Computed values

[r2SCAN + SOC] K2SiAs2 (Ibam): undoped carriers of each sign (900 K) = 5.9e+16 per cm³
[DD-RSH-CAM] BaTeS3 (Pnma), antimony atom occupying a tellurium lattice site (remark: further charges may be stable): transition level above valence band (+1/-1) = 1.28 eV, transition level below conduction band (+1/-1) = 1.85 eV
[r2SCAN with HSE06 band edges] Ca4P6O19 (P-1), sulfur atom occupying an oxygen lattice site, Wyckoff 2i, x = 0.18, y = 0.97, z = 0.44, growth conditions giving the defect its lowest formation energy: formation energy with Fermi level in mid gap = 0.92 eV
[r2SCAN+rVV10] PbMgGe2Cl8 (P-1): electron mass (at 6° from [1−10]) = 0.44 m_e, electron mass (at 17° from [111]) = 2.3 m_e, electron mass (at 16° from [11−1]) = 4.1 m_e
[r2SCAN+rVV10] NaGaThCl6 (P4_2nm): electron density of states mass = 27 m_e, effective density of conduction states at 300 K = 3.5e+21 per cm³, distance to the next conduction band = 0.00 eV, hole mass = 2.9 m_e, hole density of states mass = 9.0 m_e, effective density of valence states at 300 K = 6.7e+20 per cm³
[HSE] AgIn2AsS2 (0 0 1) (I-4m2), outermost layer a half-occupied layer of Ag, subsurface S, from the bulk band edges: surface electron affinity = 4.91 eV
[r²SCAN] Ag5Au (Cmmm): shear modulus = 29.4 GPa, Young's modulus = 81.0 GPa, Poisson ratio = 0.38, density = 11.8 g/cm³, hydrostatic bulk modulus = 111 GPa, universal anisotropy index = 1.3
[r2SCAN+rVV10] C13H17FO3S (P21): energy above hull = 165 meV/atom, cohesive energy = 4.66 eV/atom, density = 1.44 g/cm³
[GGA-PBEsol] Cs2MoF6 (P-3m1): density of states within about 0.4 eV of the Fermi level = 0.464 states/eV per atom, spin polarisation near the Fermi level = 100 %, largest spin moment on one atom = 1.227 μB
[r²SCAN] Rh2Pd2Pt3 (C2/m): net moment = 0.53 μB/atom
[HSE] CsTlIBr (R3m): calculated least direct gap = 3.86 eV, calculated band gap with spin-orbit coupling = 3.52 eV, calculated least direct gap with spin-orbit coupling = 3.55 eV
[HISS] Au2Ag3Zn6, thin film exposing the (001) face, ≈10-Å-thick layer with the outermost Au substituted by Pt, indices in the ordered crystal's lattice basis: density of states within about 0.2 eV of the Fermi level = 0.266 states/eV per atom
[r²SCAN] BaAg2AuZn (Imm2) (remark: metallic, and in good metals electrons carry most of the heat): bulk over shear modulus = 6.32, longitudinal sound speed = 2.83 km/s, transverse sound speed = 1.02 km/s, mean sound speed = 1.16 km/s, Debye temperature = 120 K, minimum lattice thermal conductivity = 0.33 W/(m K)
[r²SCAN] Nb3Ga/BeTe (110) contact: interface energy = 0.69 J/m²
[r²SCAN] KZn(SO4)F (C2/c): energy of formation = -1.95 eV/atom
[r²SCAN] Li2PdTeO6 (Pnn2): energy above hull = 5 meV/atom, cohesive energy = 3.99 eV/atom, density = 5.53 g/cm³, formation energy with spin-orbit coupling = -1.332 eV/atom
[r2SCAN+D3] klockmannite CuSe (P63/mmc): volume = 19.5 Å³/atom; vs experimental value: volume 19.31 Å³/atom (diffraction)
[r2SCAN+U+rVV10] RbMoH2Cl8 (P-1): Curie temperature = 5.6 K, mean field temperature = 11 K, Curie Weiss temperature = 11 K, magnon bandwidth = 11 meV, spin wave stiffness = 17 meV Å², exchange stiffness = 0.02 pJ/m
[r2SCAN with HSE06 band edges] Ti2Pd2AlSb (I-42d): p type limit above valence band = 0.77 eV, n type limit below conduction band = -0.30 eV
[BEEF-vdW] Mg2TiZn6 (P6/mmm): density of states within about 0.2 eV of the Fermi level = 0.559 states/eV per atom
[r2SCAN+U] FeMoO3 (P-1) (remark: the magnetic order is undecided): net moment = 0.00 μB/atom
[r2SCAN + SOC] post-aragonite SrCO3 (Pmmn), hole carriers: highest power factor over relaxation time (300 K) = 12 ×10¹⁰ W/(m K² s), highest power factor over relaxation time (600 K) = 32 ×10¹⁰ W/(m K² s), highest power factor over relaxation time (900 K) = 47 ×10¹⁰ W/(m K² s)
[r2SCAN + SOC] La4Mg3Co (P4/mmm): spin magnetisation = 0.06 T
[r2SCAN+U] Mn6(PO4)4·H2O (Cc): Curie Weiss temperature = -45 K